DFT (PBE) run on Li1 O3 P1 (R-3c, No. 167) (remark: doubtful: it includes the strain energy of another functional's geometry) finished: E_f = -2.1 eV/atom; vs experiment: Li1 O3 P1 (monoclinic, P2/c): formation enthalpy -1254.8 kJ/mol (298 K)
phonons alone in PBEsol, at 300 K run on Lu2ScNiC4 (Immm) finished: electron mean free path at 300 K = 5.3 nm
phonons alone in r2SCAN, at 300 K run on Au1 Sc2 Tc1 (Fm-3m, No. 225) finished: electron mean free path at 300 K = 29.1 nm
rSCAN run on Hf1 Pt1 Si1 (F-43m, No. 216), -1.5% biaxial strain in the (111) plane finished: volume = 18 Å³ per atom; vs experiment: unstrained Hf1 Pt1 Si1 (Pnma): volume 15.91 Å³/atom (diffraction)
r2SCAN+rVV10 run on K2HgGeSe4 (I-42m) finished: mass density = 5.12 g/cc, decomposition energy ΔE_d (compound minus competing phases) = -15 meV atom⁻¹, cohesive energy of the solid = 3.02 eV/atom
r2SCAN meta-GGA run on Si2 Ta1 Zr1 (R-3m, No. 166) finished: calculated E_g = 0.0 eV
PBEsol+D3(BJ) run on CuGaSTe (R3m) finished: volume = 22 Å³ per atom
r2SCANh run on Cs2 K2 Nb4 S11 (C2, No. 5) finished: E_f = -1.4 eV/atom
r2SCAN+rVV10 run on Br9 Na3 Sb2 (C2, No. 5) finished: mass density = 3.88 g/cc, decomposition energy ΔE_d (compound minus competing phases) = 66 meV atom⁻¹
SevenNet-l3i5 (machine-learned potential) run on Hf2 O8 Ta1 Ti1 (P2/m, No. 10) finished: lowest ω_opt(Γ) (< 0 if imaginary) = 72.08 cm^-1
r2SCAN meta-GGA run on CuMn2S4 (Fd-3m) finished: mass density = 4.14 g/cc, decomposition energy ΔE_d (compound minus competing phases) = -42 meV atom⁻¹, cohesive energy of the solid = 3.96 eV/atom, density of states at the Fermi level = 0.37 per eV per atom
SCAN run on Pb2 S2 Se1 Sn1 (I4/mmm, No. 139), +1.5% biaxial strain in the (001) plane finished: ΔE vs. the undeformed cell = 4.982 meV atom⁻¹, average in-plane stress (tensile positive) = 1.977 GPa